* Na2PdAuIn4 (Amm2): DFT-r2SCAN calculated E_g 0.00 eV
* SrSc2Hf2N5 (C2/m), (31-2) surface: DFT-r2SCAN specific surface energy 1.12 J/m²
* TlMnAuS2 (Cmme): DFT-r2SCAN formation energy -0.63 eV atom⁻¹
* CdZnSi₂SbP₃ (P1): DFT-HSE06 volume 22.1 Å^3/atom
* CrCo₂Ga (I4/mmm): DFT-PBEsol volume 11.2 Å^3/atom; vs observed: CrCo2Ga (Fm-3m): volume = 12.23 Å³/atom (diffraction)
* Na₄MgIn₂TiS₈ (C2/m): DFT-HSE06 D_calc 3.37 g/cc, energy above the convex hull of competing phases 19 meV/atom
* ScZrPd₂ (P4/mmm): DFT-r2SCAN free-carrier plasma energy without interband screening 5.51 eV, minimum Drude plasma frequency over polarization directions 5.33 eV, lowest volume plasmon energy E_p 11.13 eV, −ε′/ε″ (633 nm) 1.1, absorptance averaged over the solar spectrum in the opaque limit 36 %, light transmittance τ_v of a 10 nm layer 53 %
* Zn₂AlNSe₂ (Cmc2₁): TASK hole effective mass (harmonic mean over directions) 0.553 m₀
* Mn₆ZnGe₆ (P6/mmm): DFT-r2SCAN maximum ρλ over the transport axes 23.0 ×10⁻¹⁶ Ω m², spin polarisation of the current 36 %
* Ti4VSi3 (I4/mcm): r2SCAN+rVV10 D_calc 4.65 g/cc, energy above the convex hull of competing phases 19 meV/atom, cohesive energy E_c 5.68 eV atom⁻¹, Fermi-level density of states 0.66 per eV per atom
* Fe(OH)Br (C2/m): r2SCAN+U+rVV10 largest magnetic moment from the spin density integrated over an atomic sphere 3.43 μB
* C12H17N3O7 (P-1): r2SCAN+rVV10 shifted to the HSE06 gap direct absorption edge (α = 1 μm⁻¹) 3.25 eV, calculated excess of the optical onset over the energy gap 0.04 eV, direct absorption edge (α = 10 μm⁻¹) 3.40 eV, linear absorption coefficient (direct transitions, 589 nm) 0.00 per μm, ideal solar cell efficiency for a 0.5 μm thick absorber with direct absorption only 2.5 %
* HfZr₅C₃N₃ (P3m1), constrained to the HfNb₅C₃N₃ lattice: DFT-r2SCAN ρ_ab (phonon-limited, 300 K) 21.65 μΩ·cm, ρ_c (phonon-limited, 300 K) 18.10 μΩ·cm, electron-phonon mass enhancement parameter λ 0.304, average distance an electron travels between collisions at 300 K 10.70 nm
* WMo₂Te₆ (P3m1): r2SCAN+rVV10 and r2SCAN Froehlich coupling parameter of the electron polaron 0.067, stabilisation energy of the electron polaron 2.0 meV, electron polaron mass 0.58 m₀, mean LO phonon frequency ω_LO 30 meV
* MgIn2Se4 (P-42m): DFT-HSE06 calculated min. direct gap 2.029 eV
* Pb₂Pu₂O₇ (Cm): r2SCAN+U net magnetization 0.39 T
* antiperovskite La₃SnC (310): DFT-r2SCAN (remark: perhaps lowered by a distortion) specific surface energy 0.91 J/m²
* Ba₂InO₃I (P4/nmm): r2SCAN+rVV10 density of states effective mass for electrons 0.39 m₀, conduction-band effective DOS at 300 K 6e+18 per cm³, energy of the next conduction band above the lowest one 0.15 eV, hole effective mass m_p* 1.6 m₀, m*_DOS,h 3.3 m₀, effective DOS N_v (T = 300 K) 1.5e+20 per cm³
* Al₂O₃ with a crystalline MoTaC₂ overlayer, with 7 interfacial O atoms per nm²: DFT-r2SCAN (remark: a learned potential made the glass) vacuum work function of the separated metal slab 5.462 eV
* BaGeSi (P2₁3): DFT-r2SCAN ratio of bulk to shear moduli (K/G) 1.55, v_l 4.40 km/s, v_t 2.59 km/s, average acoustic velocity 2.87 km/s, Debye temperature 286 K, κ_L,min 0.60 W/m-K
* alpha-quartz SiO₂, platinum interstitial defect: DD-RSH-CAM (remark: further charges may be stable) (0/2−) charge transition level above the VBM 8.58 eV, (0/2−) charge transition level below the CBM 2.36 eV
* Mn₃SnO₆ (Pc): r2SCAN+U second-order elastic constant C46 -2.7 GPa
* Mg2RhGa8 (P4/mmm): DFT-r2SCAN 450 nm reflectance 77 %, 550 nm reflectance 79 %, 633 nm reflectance 77 %, 650 nm reflectance 77 %
* Pb₃SSeTe (Imm2): GW (G₀W₀@r2SCAN) calculated min. direct gap 0.778 eV
* GaN: GW (G₀W₀@r2SCAN) calculated E_g (direct) 3.50 eV, QP weight at the VBM 0.79, quasiparticle weight at the conduction band minimum 0.82, calculated band gap with SOC 3.50 eV, calculated smallest same-k valence-to-conduction gap with SOC 3.50 eV; vs observed: band gap = 3.5 eV (bulk), band gap = 3.4 eV (bulk)
* NbCl4 (C2/m), at 300 K: r2SCAN+rVV10 phonon thermal conductivity in the a direction inside one 100 nm grain 0.66 W/m-K, κ_L along b in a single 100 nm grain 5.4 W/m-K, phonon thermal conductivity in the c direction inside one 100 nm grain 0.72 W/m-K
* Rb₃KPd₂As₂ (Pm): r2SCAN+rVV10 average volume of rubidium atoms by Bader partitioning 27.7 Å^3, average volume of potassium atoms by Bader partitioning 22.4 Å^3, average volume of palladium atoms by Bader partitioning 29.0 Å^3, average volume of arsenic atoms by Bader partitioning 35.5 Å^3
* NiCu2Al2 (C2/c): DFT-r2SCAN free-carrier plasma energy without interband screening 6.11 eV, minimum Drude plasma frequency over polarization directions 5.26 eV, lowest volume plasmon energy E_p 17.10 eV, absorptance averaged over the solar spectrum in the opaque limit 37 %, light transmittance τ_v of a 10 nm layer 29 %, hyperbolic window width 0.00 eV
* RbSi (P4̄3n): r2SCAN shifted to the HSE06 gap linear absorption coefficient (direct transitions, 589 nm) 3.6 per μm, ideal solar cell efficiency for a 0.5 μm thick absorber with direct absorption only 23.7 %
* Ag₂BeSnSe₄ (I4̄), silver-on-tin antisite, at the allowed chemical potentials that minimize its formation energy: r2SCAN+rVV10 with HSE06 band edges E_f(q = -2, E_F = E_VBM) 3.39 eV, E_f(q = -3, E_F = E_VBM) 5.06 eV
* BaSmFe₂O₅ (P4/mmm): DFT-r2SCAN AFM transition temperature T_N with 4f local moments omitted 562 K, molecular-field ordering temperature without the contribution of the 4f moments 863 K, Curie–Weiss temperature excluding 4f moments -175 K, bandwidth of spin-wave excitations 145 meV, maximum magnon velocity 27 km/s
* V₄Mo (R3̄m), under 8 GPa: r2SCAN+SOC DOS near E_F (about ±0.2 eV) 1.307 states/eV per atom